First-principles data

At the r²SCAN level, AuInGa (space group F-43m) shows a volume of 21 Å³ per atom. According to r2SCAN+rVV10, Sr6AsP2I3 (space group C2/m) has a volume of 35 Å³ per atom. According to MACE-MPA-0 (machine-learned potential), SrCu2NiF8 (space group P2/m) (remark: not the ground state; doubtful) has a volume of 14 Å³ per atom. According to HSE06, MgS2O7 (magnesium disulfate) (space group P-1) has a volume of 14 Å³ per atom. At the r2SCAN+rVV10 level, K2Ge2Se5 (space group P21/m) shows a volume of 32 Å³ per atom. As measured, it has a volume of 32.08 Å³/atom (diffraction). According to SevenNet-0 (machine-learned potential), SrGe2 (strontium digermanide) (space group I41/amd) has a volume of 26 Å³ per atom. In the lab, SrGe2 (P-3m1) shows a volume of 25.11 Å³/atom (diffraction). At the MACE-MPA-0+D3(BJ) (machine-learned potential) level, Ca3Sc2O6 (space group I4/mmm) shows a volume of 14 Å³ per atom. At the PBEsol level, WS3 (tungsten(VI) sulfide) (space group Pm-3m) (-0.5% strain applied along the [111] axis) (remark: doubtful: the k-mesh, or the interpolation on it, may be too coarse) shows a volume of 25 Å³ per atom.